Computed values

shandite Ni₃S₂Sn₂ / PBEsol + SOC / square root of the mean-square Fermi velocity: 0.35 ×10⁶ m/s / ħω_ln: 15 meV / Allen–Dynes root-mean-square phonon frequency ω_2: 20 meV / electron-phonon coupling constant λ times mean square phonon energy: 150 meV² / phonon energy at 50% of the integrated e-ph coupling strength λ: 14 meV / ħω_max: 50 meV
Ho₂PbPd₂ [P4/mbm, #127] / r²SCAN / square root of the mean-square Fermi velocity: 0.59 ×10⁶ m/s / ħω_ln: 8.4 meV / Allen–Dynes root-mean-square phonon frequency ω_2: 10 meV / electron-phonon coupling constant λ times mean square phonon energy: 40 meV² / phonon energy at 50% of the integrated e-ph coupling strength λ: 9.0 meV / ħω_max: 21 meV
TbCoSi3 [I4mm] / r²SCAN / square root of the mean-square Fermi velocity: 0.59 ×10⁶ m/s / ħω_ln: 24 meV / Allen–Dynes root-mean-square phonon frequency ω_2: 30 meV / electron-phonon coupling constant λ times mean square phonon energy: 310 meV² / phonon energy at 50% of the integrated e-ph coupling strength λ: 24 meV / ħω_max: 53 meV
Li2IrSi3 [P63/mmc] / r²SCAN / square root of the mean-square Fermi velocity: 0.63 ×10⁶ m/s / N(E_F) for both spins: 0.25 per eV per atom / electron–phonon coupling constant λ: 0.53 / transport e-ph coupling strength (λ_tr): 0.54 / median phonon energy weighted by α_tr²F(ω)/ω: 24 meV / ħω_ph at 50% of cumulative ρ(77 K): 19 meV [experimental value: electron–phonon coupling constant 0.52 (polycrystal, by McMillan's formula, McMillan formula from Tc = 3.7 K and calorimetric Debye temperature)]
Y2AgS [Cmcm] / r²SCAN / square root of the mean-square Fermi velocity: 0.45 ×10⁶ m/s / ħω_ln: 11 meV / Allen–Dynes root-mean-square phonon frequency ω_2: 15 meV / electron-phonon coupling constant λ times mean square phonon energy: 91 meV² / phonon energy at 50% of the integrated e-ph coupling strength λ: 13 meV / ħω_max: 37 meV